When SrMgCu2Ge2 (space group P-3m1) is calculated with r2SCAN, the shear modulus is 44.7 GPa, the Young's modulus is 111 GPa, the Poisson ratio is 0.24, the density is 5.60 g/cm³, the hydrostatic bulk modulus is 69.0 GPa and the universal anisotropy index is 0.64.
We ran r2SCAN on AmBa₂SbO₆ (space group R3̄) and found that its field gradient Vzz (Ba) is 2.72 ×10²¹ V/m², its field gradient's asymmetry (Ba) is 0.00, its quadrupole coupling size (Ba) is 15.5 MHz, its highest NQR line (Ba) is 7.77 MHz, its field gradient Vzz (Sb) is -0.14 ×10²¹ V/m² and its field gradient's asymmetry (Sb) is 0.00.
When Zr2Ni3AuAl2 (space group P3m1) is calculated with r2SCAN, the colour CIELAB (L*) is 74, the colour CIELAB (a*) is -3, the colour CIELAB (b*) is -3 and the colour CIELAB (C*) is 4.
When LiPt7 (space group Fm-3m) is calculated with r2SCAN, the states at Fermi level with spin-orbit coupling is 1.12 per eV per atom and the cohesive energy with spin-orbit coupling is 4.96 eV/atom.
We ran r2SCAN on CaGe₂F₆ (space group C2/c) and found that its electron mass (at 11° from a) is 1.1 m_e, its electron mass (at 11° from the normal to the ab plane) is 2.5 m_e and its electron mass (along b) is 3.9 m_e.
We ran r2SCAN+rVV10 on HgCd2ZnSe4 (space group Pmn21) and found that its net magnetic moment is 0.00 μB per atom.
We ran TM on Cr₂W₃(110) (space group P4/mmm) (8.6 Å film) and found that its work function is 4.91 eV.
When ScPtP (space group P-6m2) is calculated with r2SCAN, the colour CIELAB (L*) is 71, the colour CIELAB (a*) is -3, the colour CIELAB (b*) is -2 and the colour CIELAB (C*) is 4.
We ran MACE-MPA-0 (machine-learned potential) on rutile SnO2 (space group P42/mnm) (-2.25% biaxial strain in the (100) plane) and found that its volume is 12.3 Å³ per atom. When unstrained SnO2 (P42/mnm) is measured, the volume is 11.92 Å³/atom (diffraction).
When ZnN₆ (space group P2₁/c) is calculated with r2SCAN+D3(BJ), the shortest distance from Zn to its first shell of neighbours is 1.975 Å and the longest distance from Zn to its first shell of neighbours is 2.034 Å.
We ran r2SCAN on Au₆Ni (space group C2/m) (remark: elastically unstable) and found that its elastic constant (C44) is 10.5 GPa, its elastic constant (C55) is 33.1 GPa, its elastic constant (C66) is 17.0 GPa, its elastic constant (C15) is 2.3 GPa, its elastic constant (C25) is 31.7 GPa and its elastic constant (C35) is -1.7 GPa.
We ran r2SCAN on CaCe2PN5 (space group I4/mcm) and found that its mean Bader charge (Ca) is 1.55 e, its mean Bader charge (Ce) is 2.07 e, its mean Bader charge (P) is 3.49 e and its mean Bader charge (N) is -1.84 e.